MACE-MPA-0 (machine-learned potential) predicts that Ti2HfMo2 in R-3m has an E_form of -0.10 eV atom⁻¹.
r2SCAN predicts that Na4IrO4 in I4/m has an E_form of -1.44 eV atom⁻¹.
r2SCAN+rVV10 predicts that Pt2Ga2Te5 in C2/m has an E_form of -0.36 eV atom⁻¹.
rSCAN predicts that ZrPtPdZn in F-43m has an E_form of -0.81 eV atom⁻¹.
r2SCAN gives Cu30Si2H in P4/mmm (no spin) an E_form of 0.03 eV atom⁻¹.
r2SCAN gives SrAgSi3 in I4mm an E_form of -0.18 eV atom⁻¹.
r2SCAN+rVV10 gives FeNiAl2 in P4/mmm an E_form of -0.43 eV atom⁻¹. In experiments on AlFe0.5Ni0.5 (alloy, Pm-3m), the formation enthalpy is -89 kJ/mol (high-temperature direct synthesis calorimetry).
revTPSS gives Bi2Ga4O9 in Pbam an E_form of -1.68 eV atom⁻¹.
r2SCAN predicts that MnNb2Rh3 in P4/mmm (remark: not the ground state) has an E_form of -0.44 eV atom⁻¹.
r2SCAN predicts that Sc2ZrCo in P4/mmm has an E_form of -0.12 eV atom⁻¹.
r2SCAN+rVV10 predicts that Au3SnSb3 in P-1 has an E_form of 0.06 eV atom⁻¹.
PET-OMat (a learned potential that was trained on PBE), at its own relaxed structure and not DFT's gives Mo5Ge3 in P63/mcm an E_form of 0.00 eV atom⁻¹.
LDA predicts that SeOF2 (seleninyl difluoride) in Pca21 has an E_form of -1.38 eV atom⁻¹.
r2SCAN predicts that Mg2Co5GaSi2 in P4/mbm has an E_form of -0.17 eV atom⁻¹.
r2SCAN gives InTaP2O8 in C2/m an E_form of -2.47 eV atom⁻¹.
r2SCAN predicts that RuIrTe4 in P2/m has an E_form of -0.31 eV atom⁻¹.